At the PBEsol level, W₃Nb₂ in R3̄m, No. 166 (in the W₃Mo₂ lattice) shows an intrinsic resistivity at 300 K of 4.0 micro-ohm cm.
At the PBEsol level, TiMoC₂ in P6₃/mmc, No. 194 shows an intrinsic resistivity at 300 K of 30.2 micro-ohm cm.
According to PBEsol, AlB2-type MgB₂ in P6/mmm, No. 191 (under 20 GPa pressure) (remark: doubtful) has an intrinsic resistivity at 300 K of 3.8 micro-ohm cm. In experiments on MgB2 (AlB2 type, P6/mmm) at ambient pressure, the resistivity is 10 μΩ cm (300 K, clean sample).
At the r2SCAN level, tetragonal Nb₄N₃ shows an intrinsic resistivity at 300 K of 36.2 micro-ohm cm. In experiments on NbN0.75 (alloy), the resistivity is 109 μΩ cm (300 K).
At the PBEsol level, C54 TiSi₂ ((001)-plane biaxial strain: +1%) shows an intrinsic resistivity at 300 K of 11.7 micro-ohm cm. In the lab, unstrained TiSi2 (Fddd) shows a resistivity of 16.9 μΩ cm (295 K).
According to PBEsol, Pd₅InAl in P4/mmm, No. 123 has an intrinsic resistivity at 300 K of 7.5 micro-ohm cm.
At the r2SCAN level, orthorhombic WB shows an intrinsic resistivity at 300 K of 13.1 micro-ohm cm. In the lab, it shows a resistivity of 25 μΩ cm (β, orthorhombic Bf CrB-type).
According to r2SCAN, ScBe5 in P6/mmm has an intrinsic resistivity at 300 K of 9.4 micro-ohm cm.
According to r2SCAN, fluorite-type PtGa₂ in Fm3̄m, No. 225 (in the AuGa₂ lattice) has an intrinsic resistivity at 300 K of 14.2 micro-ohm cm. Measurements on unstrained PtGa2 (Fm-3m) find a resistivity of 19.05 μΩ cm (single crystal, 293 K, four-probe).
At the PBEsol level, LuAu2In in Fm-3m shows an intrinsic resistivity at 300 K of 16.7 micro-ohm cm.
At the PBEsol level, HfTaN₂ in P6̄m2, No. 187 shows an intrinsic resistivity at 300 K of 21.5 micro-ohm cm.
At the PBEsol level, IrO₂ in P4₂/mnm, No. 136 (under 6 GPa pressure) shows an intrinsic resistivity at 300 K of 7.5 micro-ohm cm. When IrO2 (rutile, P42/mnm) at ambient pressure is measured, the resistivity is 35 μΩ cm (bulk).